Q: What does PBEsol give for V3TiC2 (P3m1) (remark: without LO-TO splitting)?
A: The maximum zone-center phonon frequency (no LO-TO splitting) is 691 cm-1.

Q: What does r2SCAN give for 4H hexagonal Ag (+1% biaxial strain in the (0001) plane) (remark: without LO-TO splitting)?
A: The maximum zone-center phonon frequency (no LO-TO splitting) is 168 cm-1.

Task: estimate the HSEsol result for AlMn3Cr2 (P4/mmm) (+3% biaxial strain in the (001) plane, other dimensions held) (remark: without LO-TO splitting).
Answer: maximum zone-center phonon frequency (no LO-TO splitting) 429 cm-1

Task: estimate the r2SCAN result for Cr4N (Cmmm) (remark: without LO-TO splitting).
Answer: maximum zone-center phonon frequency (no LO-TO splitting) 623 cm-1

Task: estimate the MACE-MPA-0 (machine-learned potential) result for RhLaBN (P4/nmm) (remark: without LO-TO splitting).
Answer: maximum zone-center phonon frequency (no LO-TO splitting) 904 cm-1

Task: estimate the PBEsol result for AlInLa2 (Fm-3m) (remark: without LO-TO splitting).
Answer: maximum zone-center phonon frequency (no LO-TO splitting) 197 cm-1

Task: estimate the r2SCAN result for Sr4O3 (P-43m) (remark: without LO-TO splitting).
Answer: maximum zone-center phonon frequency (no LO-TO splitting) 359 cm-1

Q: What does HSE06 give for CuPdHfSi2 (I-4m2) (remark: without LO-TO splitting)?
A: The maximum zone-center phonon frequency (no LO-TO splitting) is 545 cm-1.

Q: What does PET-OMat-S (machine-learned potential) give for Al4GaN5 (Immm) (remark: without LO-TO splitting)?
A: The maximum zone-center phonon frequency (no LO-TO splitting) is 756 cm-1.

Q: What does PBEsol give for RuMoZr (I4mm) (remark: without LO-TO splitting)?
A: The maximum zone-center phonon frequency (no LO-TO splitting) is 240 cm-1.

Q: What does PET-MAD-S 1.6 (machine-learned potential) give for In3PAs2 (Imm2) (remark: without LO-TO splitting)?
A: The maximum zone-center phonon frequency (no LO-TO splitting) is 305 cm-1.

Task: estimate the r2SCAN result for BaZnBO3F (P-6) (remark: without LO-TO splitting).
Answer: maximum zone-center phonon frequency (no LO-TO splitting) 1252 cm-1

Q: What does PET-OMat-S (machine-learned potential) give for Co12Mo2WNb (P-6m2) (remark: without LO-TO splitting)?
A: The maximum zone-center phonon frequency (no LO-TO splitting) is 294 cm-1.

Task: estimate the r2SCAN result for Sn2Gd2O7 (Fd-3m) (remark: without LO-TO splitting).
Answer: maximum zone-center phonon frequency (no LO-TO splitting) 733 cm-1
Measurements on it find a highest zone-centre phonon of 741 cm⁻¹ (Raman).

Q: What does HSE06 give for Zn5Cu4 (I4/mmm) (at 16 GPa) (remark: without LO-TO splitting)?
A: The maximum zone-center phonon frequency (no LO-TO splitting) is 237 cm-1.

Task: estimate the optPBE-vdW result for InPdO2 (P6_3/mmc) (remark: without LO-TO splitting).
Answer: maximum zone-center phonon frequency (no LO-TO splitting) 633 cm-1